r²SCAN+U gives orthorhombic UOCl2 [No. 55] an electrons per atom (filled shells, Cl 3p) of 5.3 and a band centre from the valence band top (filled shells, Cl 3p) of -2.66 eV.
r2SCAN meta-GGA predicts that orthorhombic Ni5PdP2 [No. 71] has a states at the Fermi level per eV per atom of its element (Ni 3d) of 0.63, a states at the Fermi level per eV per atom of its element (Pd 4d) of 0.17 and a states at the Fermi level per eV per atom of its element (P 3p) of 0.34.
r2SCAN meta-GGA predicts that hexagonal Ru2B3 [No. 194] has a highest mode slope of 3.2 cm-1/GPa, a highest mode Gruneisen parameter of 1.38, a least Gruneisen parameter of modes from 50 cm-1 of 1.1 and a bulk modulus of 309 GPa.
r2SCAN meta-GGA gives Zr4InGe7 [I-4m2] a formation energy of -0.59 eV per atom.
As measured, unstrained HfPdSn (F-43m) has a = 6.299 Å (diffraction). r2SCAN meta-GGA predicts that half-Heusler HfPdSn ((111) biaxial strain, ε = +2.4%) has a lattice constant a of 6.385 Å, a density of 10.31 g/cm³, a mean distance to the nearest neighbour of 2.711 Å, a shortest distance from Sn to its first shell of neighbours of 2.725 Å, a longest distance from Sn to its first shell of neighbours of 2.778 Å and a strain normal to the (111) plane of -1.672 %.
r²SCAN+U predicts that the (010) facet of orthorhombic GeV2O4F2 [No. 62] (top layer F, then VO) has a surface energy of 1.20 J/m².
r²SCAN+rVV10 with HSE06 band edges predicts that the point defect F(Te) in tetragonal Mg3CdTe4 [No. 115] (2g (0, 0.5, 0.63), in the defect's most favourable growth limit) has a formation energy with Fermi level in mid gap of 1.59 eV.
r²SCAN with HSE06 band edges predicts that a Tb substitutional on Cu in CuSi2P3 [Cc] (remark: further charges may be stable; 4f levels left out) has a transition level above valence band (+2/+1) of 0.69 eV, a transition level below conduction band (+2/+1) of 0.29 eV, a transition level above valence band (+1/0) of 0.94 eV and a transition level below conduction band (+1/0) of 0.04 eV.
PET-OMat-S+D3(BJ) (machine-learned potential) gives trigonal GaPSiS [No. 156] a formation energy of -0.42 eV per atom.
r2SCAN meta-GGA predicts that Zr3Co8Ni [R3m] has a nearest neighbours (Co–Co) of 2.38 Å, a nearest neighbours (Zr–Co) of 2.68 Å and a nearest neighbours (Co–Ni) of 2.70 Å.
optB88-vdW gives trigonal RuIrCo [No. 156] (under 8 GPa) a density of states within about 0.2 eV of the Fermi level of 1.081 states/eV per atom, a spin polarisation near the Fermi level of 3.65 % and a largest spin moment on one atom of 1.321 μB.
r²SCAN+rVV10 shifted to the HSE06 gap gives triclinic C12H14Cl4N2O2U [No. 2] a refractive index at 589 nm (at 41° from c) of 1.62, a refractive index at 589 nm (at 31° from b) of 1.81 and a refractive index at 589 nm (at 48° from a) of 1.86.
r2SCAN meta-GGA predicts that tetragonal FeRh4Zn2Ga [No. 123] (remark: metallic, and in good metals electrons carry most of the heat) has a bulk over shear modulus of 2.22, a longitudinal sound speed of 5.65 km/s, a transverse sound speed of 3.00 km/s, a mean sound speed of 3.35 km/s, a Debye temperature of 421 K and a minimum lattice thermal conductivity of 1.2 W/(m K).
the study of a defect (r²SCAN, against HSE06's band edges, with one trapped carrier's self-interaction removed) gives the point defect Se(Br) in cubic Sr3AsBr3 [No. 221] a defect's formation energy in mid-gap, under the growth that favours it of 0.53 eV.
r2SCAN meta-GGA gives the Sr 3d core level of SrCaRu2Si4 [Pm] (reference: strontium, in space group 225) a binding energy from the Fermi level of 132.14 eV, a binding energy shift of -2.06 eV, an initial state part of the shift of -2.32 eV and a screening part of the shift of 0.25 eV.
r²SCAN+rVV10 predicts that C15H15BF4N2 [P21] has an energy above hull of 155 meV/atom, a cohesive energy of 5.07 eV/atom and a density of 1.57 g/cm³.
r2SCAN meta-GGA predicts that hexagonal Pd2Pt6Cu [No. 187] has a quadrupole coupling size (Cu) of 7.26 MHz and a highest NQR line (Cu) of 3.63 MHz.
r2SCAN meta-GGA predicts that Hf2ZrPd9 [P4/mmm] has a reflectance (450 nm) of 66 %, a reflectance (550 nm) of 62 %, a reflectance (633 nm) of 57 % and a reflectance (650 nm) of 56 %.
r2SCAN meta-GGA predicts that ZrWCoSi2 [I-4m2] (+3% biaxial strain in the (110) plane, other dimensions held) has a density of states within about 0.2 eV of the Fermi level of 0.580 states/eV per atom, a spin polarisation near the Fermi level of -15.73 %, a largest spin moment on one atom of 1.707 μB, an energy relative to the unstrained cell of 35.17 meV/atom and a mean in-plane stress, positive in tension of 11.44 GPa.
r2SCAN meta-GGA predicts that monoclinic YAu6Sn [No. 12] has a permittivity at 633 nm (ε1) of -16 and a permittivity at 633 nm (ε2) of 24.
r²SCAN+rVV10 and r²SCAN gives monoclinic ZnBeTe2 [No. 8] a strongest infrared line of 404 cm-1, a strongest infrared line's intensity of 286 km/mol, a total infrared intensity of 1035 km/mol and a highest polar longitudinal frequency of 482 cm-1.
r²SCAN+rVV10 with HSE06 band edges predicts that SrS(100) [Fm-3m] deposited on Ba2ZrS4(001) [I4/mmm] has a valence offset (film less substrate) of -0.404 eV and a conduction offset (film less substrate) of 1.65 eV.
r²SCAN+rVV10 predicts that amorphous Ti33Bi31Ta24La12 oxide (remark: a learned potential made the glass; this method failed its lab check; its conductivities tend to be low) has a Allen-Feldman thermal conductivity (100 K) of 0.341 W/(m K), a Allen-Feldman thermal conductivity (150 K) of 0.477 W/(m K), a Allen-Feldman thermal conductivity (200 K) of 0.578 W/(m K), a Allen-Feldman thermal conductivity (250 K) of 0.651 W/(m K), a Allen-Feldman thermal conductivity (400 K) of 0.769 W/(m K) and a Allen-Feldman thermal conductivity (500 K) of 0.806 W/(m K).
r²SCAN+rVV10 gives tetragonal LaAsSe [No. 139] a colour CIELAB (L*) of 62, a colour CIELAB (a*) of 23, a colour CIELAB (b*) of 9 and a colour CIELAB (C*) of 25.
r2SCAN meta-GGA gives orthorhombic YCoGa4 [No. 63] a states at the Fermi level per eV per atom of its element (Y 4d) of 0.33, a states at the Fermi level per eV per atom of its element (Co 3d) of 0.61, a states at the Fermi level per eV per atom of its element (Ga 4s) of 0.043 and a states at the Fermi level per eV per atom of its element (Ga 4p) of 0.18.
r2SCAN meta-GGA gives tetragonal Mg2Pd9As [No. 123] a states at the Fermi level per eV per atom of its element (Pd 4d) of 0.86, a states at the Fermi level per eV per atom of its element (As 4s) of 0.019 and a states at the Fermi level per eV per atom of its element (As 4p) of 0.33.
r²SCAN+rVV10 gives Ba9S2Br14 [P-3] a formation energy of -2.48 eV per atom.
HSE06 hybrid DFT predicts that monoclinic LiLa2RuO6 [No. 12] has a shortest distance from La to its first shell of neighbours of 2.363 Å and a longest distance from La to its first shell of neighbours of 2.488 Å.
r2SCAN meta-GGA predicts that orthorhombic La2AgAlS5 [No. 36] has a bulk over shear modulus of 2.30, a longitudinal sound speed of 4.68 km/s, a transverse sound speed of 2.46 km/s, a mean sound speed of 2.75 km/s, a Debye temperature of 292 K and a minimum lattice thermal conductivity of 0.68 W/(m K).
r²SCAN+U predicts that monoclinic CaFe3O(PO4)3 [No. 11] (evaluated at temperature T = 300 K) has a lattice thermal conductivity of 2.7 W/(m K), an isotopically pure lattice thermal conductivity of 2.7 W/(m K), a lattice thermal conductivity in 100 nm grains of 2.2 W/(m K), a lattice thermal diffusivity of 1.2 mm²/s, an isochoric heat capacity of 2.32 MJ/(m³ K) and a heat capacity weighted anharmonic linewidth percent of frequency of 2.6.
r2SCAN meta-GGA predicts that tetragonal PdGe2 [No. 140] has a formation energy of -0.06 eV per atom.
r2SCAN meta-GGA gives ZrB2 on BP(110) an interface energy of 2.74 J/m².